r2SCAN+rVV10 gives a TaO₂(110)/PtSi(011) junction a work of separation of 1.62 J/m², a shortest distance across of 1.66 Å and a contact potential of -1.04 eV.

DFT (r2SCAN) predicts that MoCrNi₂ in P4/mmm has a magnetisation of 0.39 T and a spin polarisation at Fermi level of -44 %.

r2SCAN + spin-orbit coupling predicts that hole carriers in K2NiF4-type C2S has a Seebeck coefficient at 600 K (doping 1e+18 per cm³) of 731 μV/K, a Seebeck coefficient at 600 K (doping 1e+19 per cm³) of 533 μV/K, a Seebeck coefficient at 600 K (doping 1e+20 per cm³) of 337 μV/K and a Seebeck coefficient at 600 K (doping 1e+21 per cm³) of 157 μV/K.

DFT (r2SCAN) predicts that BaAlSi in Pnma has a wavelength (dip in reflectance) of 560 nm and a reflectance (dip in reflectance) of 38 %.

DFT (r2SCAN) gives Y7B3 in P63mc a density of 4.61 g/cm³, an energy above competing phases of 172 meV/atom, a cohesive energy of 4.85 eV/atom and a states at Fermi level of 0.36 per eV per atom.

DFT (r2SCAN) gives MoMn2B4 in Immm a net moment of 0.61 μB/atom.

HISS gives scandium monogermanide in Cmcm ([001]–[100] shear strain: +1.5%) a density of states within about 0.2 eV of the Fermi level of 0.363 states/eV per atom, a mean Fermi velocity of 6.250 10⁵ m/s, an energy relative to the unstrained cell of 1.463 meV/atom and a shear stress of 1.657 GPa.

r2SCAN + spin-orbit coupling gives V₅RhIr₄ in P4/mmm a spin magnetisation of 0.24 T.

DFT (r2SCAN) predicts that VPd4Au in Pmmm has a states at the Fermi level per eV per atom of its element (V 3d) of 1.39, a states at the Fermi level per eV per atom of its element (Pd 4d) of 0.36 and a states at the Fermi level per eV per atom of its element (Au 5d) of 0.16.

r2SCAN+rVV10 gives the AgInS₂(103)/AgGaSe₂(103) interface, fit 4 (remark: not checked against measurements) a valence offset (film less substrate) of -0.24 eV and a conduction offset (film less substrate) of -0.26 eV.

r2SCAN shifted to the HSE06 gap predicts that Ba(ClO₄)₂·3H₂O in P6₃/m has a refractive index at long wavelengths of 1.58, an electronic permittivity of 2.50, a refractive index at 589 nm of 1.59, a birefringence at long wavelengths of 0.001, a birefringence at 589 nm of 0.001 and a Abbe number of 77. Measurements on it find a refractive index of 1.533.

hybrid DFT (HSE06) predicts that MnTaWO₆ in P4₂nm has a sizes of the largest moments within atomic spheres (Mn) of 4.15 μB and a sizes of the largest moments within atomic spheres (W) of 0.43 μB.

HSEsol gives Cu2Ga2SSe3 in C2 a calculated smallest direct gap of 1.590 eV and a hole mass (harmonic mean over directions) of 0.316 m_e. When CuGaS0.5Se1.5 (alloy, I-42d) is measured, the band gap is 1.87 eV (experimental value quoted from Samanta).

DFT (r2SCAN) gives ThCo₂Ni₃(010) in Cmmm a surface energy of 1.94 J/m2.

r2SCAN shifted to the HSE06 gap gives AgMoO₂(AsO₄) in P2₁2₁2₁ a refractive index at long wavelengths of 2.08, an electronic permittivity of 4.32, a refractive index at 589 nm of 2.16, a birefringence at long wavelengths of 0.193, a birefringence at 589 nm of 0.227 and a Abbe number of 16.

r2SCAN+rVV10 predicts that amorphous Ti88Y12 oxide (remark: a learned potential made the glass) has a mean Born charge (O) of -2.64 e, a mean Born charge (Ti) of 5.24 e and a mean Born charge (Y) of 4.25 e.